Co₂FeB (Pnma, orthorhombic) by phonons alone in PBEsol, with the spins held in order, at 300 K → phonon-limited electron mean free path at room temperature 7.5 nm, resistivity due to electron-phonon scattering at room temperature 29.70 μΩ·cm
Sc₂CO (Pmmn, orthorhombic) by DFT (r2SCAN) → Bader partial charge averaged over Sc sites 1.81 e, Bader partial charge averaged over C sites -2.13 e, Bader partial charge averaged over O sites -1.49 e
ilmenite-type SnTiO₃ by r²SCAN+U+rVV10 → cell volume per atom 15 A^3/atom
C₇H₇BBr₂O₄ (P1̄, triclinic) by hybrid DFT (HSE06) → calculated E_g 3.5 eV
C₅H₄BrNO (Pna2₁, orthorhombic) by r²SCAN + SOC → energy separation of the spin-split valence bands 6 meV, spin splitting Δ_CB 0.00 meV
BaSi₇P₁₀ (P1, triclinic), La on the Ba site (LaBa) by r²SCAN with HSE06 band edges → transition level ε(0/+) measured from the VBM 1.35 eV, transition level ε(0/+) measured down from the CBM 0.03 eV
Dy2NiMnO6 (P21/c) by r²SCAN+U → rms vibrational amplitude of dysprosium along a single axis at T = 298 K 0.064 Å, rms vibrational amplitude of nickel along a single axis at T = 298 K 0.060 Å, rms vibrational amplitude of manganese along a single axis at T = 298 K 0.053 Å, rms vibrational amplitude of oxygen along a single axis at T = 298 K 0.072 Å
lanthanum vanadate (LaVO₄) (P4/nbm, tetragonal) by DFT (r2SCAN) → rate of change of band-gap energy with temperature at room temperature -0.85 meV/K, band gap ZPR -498 meV, E_g(300 K) − E_g(static lattice) -643 meV, thermal shift of the energy gap on going from 0 to 300 K -145 meV, Tr(ε_∞)/3 4.60
Cs2GeS3 (C2/m) by hybrid DFT (HSE06) → calculated smallest valence-to-conduction band separation at the same k-point 3.66 eV, calculated E_gap with SO coupling 3.55 eV
Ga₂EuSe₂S₂ (Cccm, orthorhombic) by r²SCAN+rVV10 → absolute value of the nuclear quadrupole coupling constant of sulfur 14.9 MHz, highest zero-field quadrupole resonance frequency of the S nuclei 7.88 MHz
klockmannite CuSe (P63/mmc) by DFT (r2SCAN) (remark: has imaginary modes; without LO-TO splitting) → ω_max(Γ) 262 cm⁻¹; vs lab value: highest zone-centre phonon = 262 cm⁻¹ (hexagonal CuSe, powder, micro-Raman spectroscopy)
zinc-blende gallium antimonide by DFT (r2SCAN) (remark: of the electrons alone, at long wavelengths) → refractive index 3.95, double refraction 0.000; vs lab value: refractive index = 3.74 (extrapolated to infinite wavelength)
MoBi2S (C2/m) by r²SCAN+rVV10 → shortest Mo–S distance 2.37 Å, shortest Mo–Bi distance 2.94 Å, Bi–Bi nearest-neighbor distance 3.01 Å
Mg₈Y₃Ca (P3m1, trigonal) by DFT (r2SCAN) → real dielectric function ε_1(633 nm) -5.7, ε″(633 nm) 7.2
SbTe2Se6 (C2/m) by r²SCAN+rVV10 → electronic density of states at the Fermi level N(E_F) 0.29 per eV per atom
Mg₃CuNi₂ (P3̄m1, trigonal) by EAM (force field) → lowest q = 0 optical phonon frequency ν_opt (minus sign if imaginary) 61.08 cm⁻¹
1L-MoSi₂N₄ on an Ag (100) electrode by r²SCAN+rVV10 with HSE06 band edges (remark: this method failed a lab check: a barrier's change between two contacts, against spectra) → Φ_Bn 0.114 eV, Φ_Bp 2.263 eV
strontium zinc oxysulfide (SrZnOS) (P6₃mc, hexagonal) by DFT (r2SCAN) → bulk modulus K 70 GPa
Al₂InZnY₄ (R3̄m, rhombohedral) by DFT (r2SCAN) → Y 4d contribution to N(E_F) in states per eV per Y atom 0.58, Zn 3d contribution to N(E_F) in states per eV per Zn atom 0.008, In 5s contribution to N(E_F) in states per eV per In atom 0.029, In 5p contribution to N(E_F) in states per eV per In atom 0.23, Al 3p contribution to N(E_F) in states per eV per Al atom 0.11
ZrPdGa (P63/mmc) by LAK → mean density of states in a window of roughly ±0.4 eV centred on E_F 0.597 states/eV per atom
Cu₃CoSc₄ (P4/mmm, tetragonal) by DFT-PBEsol → ΔH_f -0.3 eV/atom
ReKCsF₆ (P3̄1c, trigonal) by DFT (r2SCAN) → shortest Re–F distance 1.96 Å, shortest K–F distance 2.65 Å, shortest Cs–F distance 3.01 Å
PdY₈Te₄Se₃ (R3̄m, rhombohedral) by r²SCAN+rVV10 → V_zz at the Se nucleus 2.84 ×10²¹ V/m², asymmetry parameter η of the Se EFG tensor 0.61
Li2FeSiO4 (Pmn21) by DFT (r2SCAN) → maximum longitudinal piezoelectric stress coefficient 1.16 C/m², d_33,max 12.1 pC/N, maximum shear piezoelectric coefficient 15.69 pC/N, hydrostatic piezoelectric strain constant 2.7 pC/N, minimum principal converse piezoelectric coefficient d with the field along the polar axis -5.8 pC/N, maximum effective transverse piezoelectric coefficient e31,f 1.06 C/m²
NiLa₄Te₃ (Cmmm, orthorhombic) by r²SCAN+rVV10 → unscreened free-carrier plasma energy ħω_p 2.31 eV, minimum unscreened plasma energy over polarizations 1.48 eV, energy of the lowest plasmon mode 12.57 eV, absorptance averaged over the solar spectrum in the opaque limit 62 %, daylight transmittance of a 10 nm film 52 %, width of the hyperbolic frequency range 0.00 eV
(151) Hg₂LaTe surface (Cmcm, orthorhombic) by r²SCAN+rVV10 → electron work function 3.1 eV
Pb5Se4Te (I4/m) by rVV10 → ΔH_f -0.5 eV/atom
wurtzite GaN (P63mc), Li on Ga's site next to Zn on Ga's site by DFT (r2SCAN) → transition level ε(2-/-) measured from the VBM 0.61 eV, transition level ε(3-/2-) measured from the VBM 1.55 eV
Y₃AsO₆ (Cmc2₁, orthorhombic) by r²SCAN shifted to the HSE06 gap → refractive index extrapolated to infinite wavelength 1.97, ε_∞ 3.89, n(589 nm) 2.01, birefringence in the long-wavelength limit 0.045, birefringence at a wavelength of 589 nm 0.048, V_d 32
Ir₃Te₂Se₄ (C2/m, monoclinic) by DFT (r2SCAN) → 5d-projected electron count per Ir site in the occupied bands 7.8, occupied Ir 5d band center relative to the Fermi level -3.39 eV, 5s-projected electron count per Te site in the occupied bands 1.8, occupied Te 5s band center relative to the Fermi level -12.11 eV, 5p-projected electron count per Te site in the occupied bands 3.9, occupied Te 5p band center relative to the Fermi level -4.16 eV
InPt₄Hf (P2₁/m, monoclinic), neutral Ar interstitial defect (Arᵢ), supercell of 24 atoms by DFT (r2SCAN) → mean density of states in a window of roughly ±0.4 eV centred on E_F 0.299 states/eV per atom
ordered Zn₀.₆Hg₀.₄S₀.₈Te₀.₂ (Imm2, orthorhombic), biaxially strained by +0.8% in the (001) plane by DFT (r2SCAN) → E(ε) − E(0) 0.582 meV/atom, average in-plane stress (tensile positive) 0.516 GPa